Task: estimate the HSE06@PBE result for Ge2HfO8Zr (P2) ((100) in-plane biaxial strain of +1%).
Answer: calculated E_g 5.43 eV

Task: estimate the r²SCAN+rVV10 result for vanadium pentoxide (C2/m).
Answer: E_exf per unit area 12.6 meV/Å²

Q: What does HSE06 hybrid DFT give for O3SbTl (R-3)?
A: The formation energy is -1.26 eV per atom.

Q: What does PET-OMat-S (machine-learned potential) give for rock-salt titanium nitride (under uniaxial strain of -2% in the [001] direction)?
A: The lowest optical phonon frequency at Γ (imaginary shown as negative) is 474.4 1/cm.

Task: estimate the DFT (PBEsol) result for fcc titanium (at a pressure of 8 GPa).
Answer: EPC constant λ 1.224 and electronic MFP λ_e (T = 300 K) 1.688 nm
As measured, Ti (P63/mmc) at ambient pressure has an electron–phonon coupling constant of 0.38 (empirical, from tunnelling, Tc and specific heat).

Q: What does r2SCAN meta-GGA give for Sc2Ti3CN4 (R-3m)?
A: The net spin moment is 0.00 Bohr magnetons per atom.

Q: What does r²SCAN+rVV10 give for K2Pb2Se2Te (I212121)?
A: The ρ_calc is 5.54 g/cm3 and the atomization energy per atom is 3.14 eV per atom.

Q: What does r²SCAN, from the optical spectrum give for Al2B6Ca (Pbam)?
A: The intraband plasma frequency is 4.72 eV.

Task: estimate the r²SCAN+rVV10 result for Pb2SnCl6 (P212121).
Answer: formation energy -1.38 eV per atom

Task: estimate the DFT (PBEsol) result for potassium tetrafluoroaurate (I4/mcm).
Answer: ρ_calc 5.028 g/cm3, mean nearest-neighbour (NN) spacing 2.063 angstrom, unit-cell parameter a 6.028 angstrom, c-axis lattice parameter 11.35 angstrom and average Au-site bond length (4 nearest neighbors) 1.935 angstrom
Experiment gives it a density of 5.07 g/cm³ (KBrF4 type, powder, X-ray density) and a = 5.99, c = 11.38 Å (powder diffraction).

Task: estimate the r2SCAN meta-GGA result for CaCoSi3 (Cmmm).
Answer: net spin moment 0.00 Bohr magnetons per atom

Q: What does r2SCAN meta-GGA give for CsCu2F6 (I41/amd)?
A: The V/N is 14.8 Å³/atom.

Q: What does DD-r²SCANH with spin-orbit coupling give for CsInO2 (P63/mmc)?
A: The calculated E_g is 4.54 eV.

Task: estimate the DFT (PBEsol) result for AgCuIrRh (P3m1).
Answer: lowest optical phonon frequency at Γ (imaginary shown as negative) 57.50 1/cm, phonon resistivity ρ_ph perpendicular to c at T = 300 K 11.73 μΩ·cm, phonon-limited resistivity along the c axis at 300 K 12.90 μΩ·cm, EPC constant λ 0.296 and electronic MFP λ_e (T = 300 K) 7.272 nm

Task: estimate the DFT (PBEsol) result for ordered CdSe0.25Te0.75 (P-4m2).
Answer: elastic constant C33 54.21 GPa, elastic constant C44 20.19 GPa, polycrystalline Poisson's ratio ν (Hill average) 0.352, polycrystalline longitudinal sound velocity 3.307 km/s, shear sound speed (polycrystalline) 1.579 km/s and Debye temperature from elastic wave velocities 165.4 K

Q: What does MACE-MPA-0 (machine-learned potential) give for C2Ta2TiV (P3m1)?
A: The lowest optical phonon frequency at Γ (imaginary shown as negative) is 67.16 1/cm.

Task: estimate the HSE06 hybrid DFT result for silver dichromate (C2/m).
Answer: calculated minimum vertical gap between the valence and conduction bands 2.06 eV

Task: estimate the VASP (PBE+U) result for Ba–S in GaN.
Answer: trap energy measured from the top of the valence band 1.101 eV, E_b (hole capture) 0.210 eV, log10 of the capture coefficient for holes -9.65 cm³/s and photoluminescence (PL) transition energy 1.69 eV

Task: estimate the r²SCAN+rVV10 result for BiCl6Cs2Tl (Fm-3m).
Answer: net spin moment 0.00 Bohr magnetons per atom

Task: estimate the r2SCAN meta-GGA result for layered LiO2Rh (temperature: 300).
Answer: κ_L along the highest-κ direction at 300 K (r2SCAN, BTE) 8.19 W/(m·K), r2SCAN-BTE orientationally averaged lattice thermal conductivity at 300 K in the isotopically pure limit 6.44 W/(m·K), relative weight of four-phonon processes in the scattering of heat-conducting phonons at 300 K (r2SCAN Boltzmann transport) 32 %, κ-weighted median phonon MFP (r2SCAN, BTE, 300 K) 8.1 nm and κ_L(isotopically pure)/κ_L(natural) − 1 (r2SCAN, 300 K) 0.4 %

Task: estimate the DFT (PBEsol) result for As2Ca2Zn (I4/mmm).
Answer: formation energy -0.80 eV per atom

Q: What does r2SCAN meta-GGA give for F2O2TlV (P21)?
A: The calculated E_g is 1.79 eV.

Q: What does DFT (PBE) give for ordered Mg0.5Zn0.5Se (R-3m) (remark: doubtful)?
A: The one-third of the trace of the high-frequency dielectric tensor is 9.111 and the direction-averaged n(0) is 3.018.

Q: What does G0W0 from r²SCAN give for lithium strontium germanate (I-42m)?
A: The smallest vertical quasi-particle gap at the G₀W₀ level with an r²SCAN reference is 7.25 eV and the E_g,dir − E_g (G0W0 on r2SCAN) is 0.09 eV.